DFT results

Q: What does PBEsol give for rock-salt lithium fluoride (LiF)?
A: The mean linear thermal expansion coefficient at 300 K is 31.12 10⁻⁶/K, the mean Grüneisen parameter at 300 K is 1.670, the heat capacity at constant pressure at 300 K is 42.14 J/(mol K) and the entropy at 298.15 K is 34.86 J/(mol K).
In the lab, it shows a linear thermal expansion coefficient of 37 10⁻⁶/K (273 to 373 K), a Grüneisen parameter of 1.63 (298 K), a heat capacity of 42 J/(mol K) (single crystal, at 273 or 293 K) and a standard entropy of 35.65 J/(mol K) (rock-salt, 298 K).

Task: estimate the PET-OMAD-S (machine-learned potential) result for ordered Zn0.5Cd0.5Te [No. 115].
Answer: mean linear thermal expansion coefficient at 300 K 7.780 10⁻⁶/K, mean Grüneisen parameter at 300 K 0.777, heat capacity at constant pressure at 300 K 48.66 J/(mol K) and entropy at 298.15 K 87.68 J/(mol K)

Task: estimate the PBEsol result for Be2AlRh3 [P-3m1].
Answer: mean linear thermal expansion coefficient at 300 K 8.532 10⁻⁶/K, mean Grüneisen parameter at 300 K 1.810, heat capacity at constant pressure at 300 K 130.26 J/(mol K) and entropy at 298.15 K 136.80 J/(mol K)

Task: estimate the PBEsol result for B2 RuGa [Pm-3m].
Answer: mean linear thermal expansion coefficient at 300 K 10.41 10⁻⁶/K, mean Grüneisen parameter at 300 K 2.382, heat capacity at constant pressure at 300 K 49.24 J/(mol K) and entropy at 298.15 K 65.92 J/(mol K)